DFT results

We ran PET-MAD, harmonic, at constant volume, on a structure that the potential relaxed and DFT didn't on monoclinic YCu3O6 in #15 and found that its MLIP harmonic C_V(298 K) is 190 J/(mol K). We ran r²SCAN+rVV10 on orthorhombic BaAg2Se2 in #62 and found that its phonon entropy at 50 K is 48.5 J/(mol K), its phonon entropy at 100 K is 109.0 J/(mol K), its phonon entropy at 200 K is 187.0 J/(mol K), its phonon entropy at 298 K is 235.0 J/(mol K), its phonon entropy at 600 K is 321.0 J/(mol K) and its phonon entropy at 1000 K is 384.5 J/(mol K). We ran PET-MAD, harmonic, at constant volume, on a structure that the potential relaxed and DFT didn't on trigonal Bi2SnTe5 in #164 and found that its MLIP harmonic C_V(298 K) is 196.8 J/(mol K). When orthorhombic Tl3NpTe4 in #65 is calculated with r²SCAN+rVV10, the E above hull is 73 meV/atom, the cohesive energy is 3.34 eV/atom, the DOS at E_F is 0.45 per eV per atom, the Sommerfeld parameter γ from the bare DOS at E_F is 8.48 mJ/(mol K²), the D_calc is 8.22 g/cm3 and the formation energy E_f calculated with spin–orbit coupling (SOC) is -0.544 eV/atom. When orthorhombic SrNi5Sn3 in #63 is calculated with r2SCAN, the E above hull is 70 meV/atom, the cohesive energy is 4.10 eV/atom, the DOS at E_F is 0.56 per eV per atom, the Sommerfeld parameter γ from the bare DOS at E_F is 11.88 mJ/(mol K²), the D_calc is 7.61 g/cm3 and the formation energy E_f calculated with spin–orbit coupling (SOC) is -0.226 eV/atom. When orthorhombic SrPdGa in #57 is calculated with r2SCAN, the E above hull is 51 meV/atom, the cohesive energy is 3.58 eV/atom, the DOS at E_F is 0.37 per eV per atom, the Sommerfeld parameter γ from the bare DOS at E_F is 2.61 mJ/(mol K²) and the D_calc is 6.42 g/cm3. When monoclinic CaMg(TeO3)2 in #15 is calculated with r2SCAN, the phonon entropy at 50 K is 29 J/(mol K), the phonon entropy at 100 K is 78 J/(mol K), the phonon entropy at 200 K is 167 J/(mol K), the phonon entropy at 298 K is 238 J/(mol K), the phonon entropy at 600 K is 389 J/(mol K) and the phonon entropy at 1000 K is 510 J/(mol K). When monoclinic UFeGe in #11 is calculated with r2SCAN, the E above hull is 0.0 meV/atom, the cohesive energy is 4.98 eV/atom, the DOS at E_F is 0.57 per eV per atom, the Sommerfeld parameter γ from the bare DOS at E_F is 4.05 mJ/(mol K²), the D_calc is 11.28 g/cm3 and the formation energy E_f calculated with spin–orbit coupling (SOC) is -0.322 eV/atom. As measured, it has a Sommerfeld coefficient of 12 mJ/(mol K²) (roughly, from 2 to 7 K, from the heat capacity, on a pressed powder). When rhombohedral TiSnSe2 in #166 is calculated with r2SCAN, the E above hull is 71 meV/atom, the cohesive energy is 4.15 eV/atom, the DOS at E_F is 0.47 per eV per atom, the Sommerfeld parameter γ from the bare DOS at E_F is 4.44 mJ/(mol K²), the D_calc is 5.57 g/cm3 and the formation energy E_f calculated with spin–orbit coupling (SOC) is -0.899 eV/atom. We ran r2SCAN on tetragonal TaNb2Al2 in #127 and found that its E above hull is 11 meV/atom, its cohesive energy is 5.95 eV/atom, its DOS at E_F is 0.33 per eV per atom, its Sommerfeld parameter γ from the bare DOS at E_F is 3.90 mJ/(mol K²), its D_calc is 8.24 g/cm3 and its formation energy E_f calculated with spin–orbit coupling (SOC) is -0.348 eV/atom. We ran r2SCAN on tetragonal Y5Pt2In in #140 and found that its E above hull is 4 meV/atom, its cohesive energy is 5.21 eV/atom, its DOS at E_F is 0.99 per eV per atom, its Sommerfeld parameter γ from the bare DOS at E_F is 18.72 mJ/(mol K²), its D_calc is 7.57 g/cm3 and its formation energy E_f calculated with spin–orbit coupling (SOC) is -0.912 eV/atom. We ran r2SCAN on MgTi2MnIr2Ga2 in P-4m2 and found that its E above hull is 35 meV/atom, its cohesive energy is 4.90 eV/atom, its DOS at E_F is 0.10 per eV per atom, its Sommerfeld parameter γ from the bare DOS at E_F is 1.84 mJ/(mol K²), its D_calc is 9.86 g/cm3 and its formation energy E_f calculated with spin–orbit coupling (SOC) is -0.619 eV/atom. We ran r2SCAN on Cu2HgO4 in I41/amd and found that its Cv (T = 50 K) is 33.6 J/(mol K), its Cv (T = 100 K) is 62.3 J/(mol K), its Cv (T = 200 K) is 107.1 J/(mol K), its Cv (T = 298 K) is 133.7 J/(mol K), its Cv (T = 600 K) is 162.4 J/(mol K) and its Cv (T = 1000 K) is 170.1 J/(mol K). When Au4GaBi2Sb in P2/m is calculated with r2SCAN, the E above hull is 60 meV/atom, the cohesive energy is 2.97 eV/atom, the DOS at E_F is 0.40 per eV per atom, the Sommerfeld parameter γ from the bare DOS at E_F is 7.60 mJ/(mol K²), the D_calc is 12.53 g/cm3 and the formation energy E_f calculated with spin–orbit coupling (SOC) is 0.006 eV/atom. When La3Cu4Al4 in I-43m is calculated with r2SCAN, the E above hull is 56 meV/atom, the cohesive energy is 4.15 eV/atom, the DOS at E_F is 0.58 per eV per atom, the Sommerfeld parameter γ from the bare DOS at E_F is 15.0 mJ/(mol K²) and the D_calc is 5.68 g/cm3. When AlVO4 in C2/m is calculated with a learned potential, harmonic, at constant volume, on a structure that the potential relaxed and DFT didn't, the MLIP harmonic C_V(298 K) is 100.8 J/(mol K).